Computed values

compound; symmetry; experiment; functional; remark; result
B-Na-Si-Zn-O glass (cation ratio B:Na:Si:Zn = 58:18:18:6); -; -; r2SCAN+rVV10; a learned potential made the glass; "longitudinal sound speed cL 4.53 km/s; transverse sound velocity 2.55 km/s"
CsCl-type CsBr; -; longitudinal speed of sound = 2.491 km/s (CsCl type, single crystal, 286 K, Hill average of single-crystal constants, ultrasonic pulse), transverse speed of sound = 1.413 km/s (CsCl type, single crystal, 286 K, Hill average of single-crystal constants, ultrasonic pulse), Debye temperature = 125 K; vdW-DF2; -; "longitudinal acoustic velocity (vL) 2.55 km/s; transverse sound velocity 1.43 km/s; Debye temperature (ΘD) 135 K"
molybdenum antimonide Mo3Sb7; Im-3m, cubic; Debye temperature = 283 K (polycrystal, calorimetric, relaxation calorimetry); revPBE+D3; -; "longitudinal acoustic velocity (vL) 4.83 km/s; transverse sound velocity 2.61 km/s; Debye temperature (ΘD) 313 K"
Si30.4Al6.5B3.6O26.8N32.7 glass; -; -; r2SCAN+rVV10; a learned potential made the glass; "longitudinal sound speed cL 8.42 km/s; transverse sound velocity 4.88 km/s"
cubic FeGe; -; Debye temperature = 390 K (cubic B20, single crystal, calorimetric, low-temperature specific heat); LAK; -; "longitudinal acoustic velocity (vL) 4.71 km/s; transverse sound velocity 2.66 km/s; Debye temperature (ΘD) 363 K"
spinel Cr2MnS4; Fd-3m, cubic; -; PBE; -; "longitudinal acoustic velocity (vL) 5.77 km/s; transverse sound velocity 3.04 km/s; Debye temperature (ΘD) 384 K"
CsCl-type InPd; -; -; MS2; -; "longitudinal acoustic velocity (vL) 4.15 km/s; transverse sound velocity 1.79 km/s; Debye temperature (ΘD) 229 K"
Al19.7B17.1Si7O30.4N25.9 glass; -; -; r2SCAN+rVV10; a learned potential made the glass; "longitudinal sound speed cL 8.18 km/s; transverse sound velocity 4.52 km/s"
chalcopyrite ZnGeAs2; I-42d; transverse speed of sound = 2.73 km/s, Debye temperature = 263 K (from elastic constants); MS2; -; "longitudinal acoustic velocity (vL) 4.90 km/s; transverse sound velocity 2.86 km/s; Debye temperature (ΘD) 334 K"
thiospinel V2CuS4; -; -; PBEsol; -; "longitudinal acoustic velocity (vL) 5.92 km/s; transverse sound velocity 2.88 km/s; Debye temperature (ΘD) 382 K"